DFT results

At the r2SCAN+rVV10 level, the (110) facet of GaMg2AgTe4 [I-42m] (terminated by Te over 2 Mg, from the bulk band edges) shows a surface ionization energy of 5.66 eV.
At the DFT (r2SCAN) level, Ag4O2N2S [Pna21] shows an electron effective mass of 0.57 m_e.
At the DFT (r2SCAN) level, Sc5Pt6Sn [Immm] shows an absorption of a small sphere in water (400 to 700 nm) of 26 μm²/μm³ and an absorption of a small sphere in water (700 to 1350 nm) of 4.7 μm²/μm³.
At the r2SCAN+rVV10 level, PaAg6Cl12 [R-3] shows a field gradient Vzz (Ag) of -3.52 ×10²¹ V/m² and a field gradient's asymmetry (Ag) of 0.52.
According to r2SCAN+rVV10, AuSbTe2 [R-3m] has a formation energy of -0.05 eV/atom.
At the r2SCAN+rVV10 level, ZrLa4N4 [R-3m] shows a mean Bader basin volume (La) of 24.7 Å³, a mean Bader basin volume (Zr) of 12.3 Å³ and a mean Bader basin volume (N) of 14.5 Å³.
According to r2SCAN shifted to the HSE06 gap, Zr3Sr2O8 [C2/m] has an onset of direct absorption at 1 per μm of 5.84 eV, a theoretical onset above band gap of 0.34 eV, an onset of direct absorption at 10 per μm of 6.08 eV, a direct absorption at 589 nm of 0.00 per μm and an efficiency of an ideal solar cell 0.5 μm thick by direct absorption of 0.0 %.
At the r2SCAN+rVV10 level, the (0001) facet of Mn2CdCl6 [P-31m] shows a surface energy of 0.10 J/m2.
According to r2SCAN+rVV10 shifted to the HSE06 gap, RbCs5Cl6 [C2/m] has an onset of direct absorption at 1 per μm of 6.31 eV, a theoretical onset above band gap of 0.05 eV, an onset of direct absorption at 10 per μm of 6.75 eV, a direct absorption at 589 nm of 0.00 per μm and an efficiency of an ideal solar cell 0.5 μm thick by direct absorption of 0.0 %.
According to DFT (r2SCAN), Zn11Ce3 [Immm] has an energy above hull of 7 meV/atom, a cohesive energy of 2.33 eV/atom and a density of 7.31 g/cm³.
According to hybrid DFT (HSE06), a vacancy on the copper sublattice (V_Cu) in CdCu2GeSe3S [Cm] has a transition level above valence band (0/-1) of 0.04 eV and a transition level below conduction band (0/-1) of 0.98 eV.
At the DFT (r2SCAN) level, Ru2PuSi2 [I4/mmm] shows an electrons per atom (filled shells, Pu 6d) of 2.4, a band centre from the Fermi level (filled shells, Pu 6d) of -3.40 eV, an electrons per atom (filled shells, Pu 5f) of 5.2, a band centre from the Fermi level (filled shells, Pu 5f) of -1.12 eV, an electrons per atom (filled shells, Ru 4d) of 7.5 and a band centre from the Fermi level (filled shells, Ru 4d) of -2.56 eV.
According to hybrid DFT (HSE06), wurtzite-derived Zn2PN3 has a theoretical band gap of 4.23 eV. As measured, Zn2PN3 (Cmc21) has a band gap of 3.8 eV (powder, 295 K, diffuse reflectance).
At the DFT (r2SCAN) level, MgNa2F4 [Pbam] shows a hole mass (along b) of 5.8 m_e, a hole mass (along c) of 8.0 m_e and a hole mass (along a) of 8.9 m_e.
At the DFT (r2SCAN) level, MnNi2Si [I-4m2] shows a largest spin moment within a sphere of 3.38 μB.
At the DFT (r2SCAN) level, SnInTi4N2 [P-6m2] shows a field gradient Vzz (In) of -22.5 ×10²¹ V/m², a field gradient's asymmetry (In) of 0.00, a quadrupole coupling size (In) of 421 MHz, a highest NQR line (In) of 70.1 MHz, a field gradient Vzz (Sn) of -26.2 ×10²¹ V/m² and a field gradient's asymmetry (Sn) of 0.00.
At the r2SCAN+rVV10 level, Rh(111) on Ga2O3(100) (β-gallia structure) shows a spacing of 2.32 Å.
At the hybrid DFT (HSE06) level, substitutional aluminum on the zinc site (Al_Zn) in ZnMg3O4 [P4/mmm] shows a transition level above valence band (+1/0) of 4.49 eV and a transition level below conduction band (+1/0) of 0.03 eV.
At the DFT (r2SCAN) level, Na3LiTcO5 [P-1] shows a formation energy of -1.83 eV/atom.
According to r2SCAN+rVV10, the (10-14) surface of MgCdTeSe [R3m] (ending in Cd over Te, from the bulk band edges) has a surface electron affinity of 3.57 eV.
At the DFT (r2SCAN) level, ZnPt2IrSc4 [R-3m] shows a nearest neighbours (Sc–Ir) of 2.78 Å, a nearest neighbours (Sc–Pt) of 2.81 Å and a nearest neighbours (Sc–Zn) of 2.85 Å.
At the r2SCAN+rVV10 level, Cs4SnGeS6 [Cm] shows a nearest neighbours (Ge–S) of 2.16 Å, a nearest neighbours (Sn–S) of 2.34 Å and a nearest neighbours (Cs–S) of 3.38 Å.
According to DD-RSH-CAM, Li on Mg's site in Mg2Ge3O8 [C2/m] (remark: further charges may be stable) has a transition level above valence band (0/-1) of 2.64 eV and a transition level below conduction band (0/-1) of 4.57 eV.
At the r2SCAN+rVV10 level, glassy As5Te9Se86 (at.%) (remark: a learned potential made the glass) shows a density of 4.37 g/cm³.
According to r2SCAN+rVV10, NpCu2K2Te4 [C2/m] has a distance to the next valence band of its spin of 0.33 eV.
At the r2SCAN+U level, GaNiBi2O6 [R3] (at 600 K) shows a frequency below which heat is carried (50%) of 43 cm-1 and a frequency below which heat is carried (90%) of 114 cm-1.
According to r2SCAN+rVV10, rhombohedral Bi2Te2Se(0001) with a cubic BaF2(111) overlayer has a work of separation of 0.300 J/m², a shortest distance across of 3.48 Å and an interface dipole of 0.0527 eV.
At the DFT (r2SCAN) level, ScLa2Si2 [P4/mbm] shows a plasma frequency of 2.16 eV, a rms Fermi velocity of 2.82 ×10⁵ m/s, a resistivity times mean free path of 32.2 ×10⁻¹⁶ Ω m², a lowest plasma frequency of 2.06 eV, a highest plasma frequency of 2.20 eV and a resistivity times mean free path along best axis of 30.8 ×10⁻¹⁶ Ω m².
According to DFT (r2SCAN), a neutral Se vacancy in CuInCr4Se8 [F-43m] (site 16e at 0.39 0.39 0.39, Se-rich) has a unrelaxed formation energy of 3.05 eV and a change of net moment of 0.0 μB.
According to r2SCAN with HSE06 band edges, substitutional nitrogen on the oxygen site (N_O) in ZrK2Ge2O7 [C2/c] (site 4e at 0 0.14 0.25) (remark: further charges may be stable) has a zero phonon line (electron capture at charge 0) of 3.58 eV, a relaxation energy (electron capture at charge 0) of 1.21 eV, a mean phonon energy (electron capture at charge 0) of 66 meV, a lower bound on the Huang Rhys factor (electron capture at charge 0) of 18.4, a classical barrier to nonradiative capture (electron capture at charge 0) of 1.16 eV and an emission peak if radiative (electron capture at charge 0) of 2.37 eV.
According to DFT (r2SCAN), Sn3Pt12Sc [P4/mmm] has a field gradient Vzz (Sc) of 0.09 ×10²¹ V/m², a field gradient's asymmetry (Sc) of 0.00, a quadrupole coupling size (Sc) of 0.469 MHz and a highest NQR line (Sc) of 0.100 MHz.
At the DFT (r2SCAN) level, Mg2BiYO6 [R3] shows a bulk over shear modulus of 1.79, a longitudinal sound speed of 6.18 km/s, a transverse sound speed of 3.50 km/s, a mean sound speed of 3.89 km/s, a Debye temperature of 503 K and a minimum lattice thermal conductivity of 1.4 W/(m K).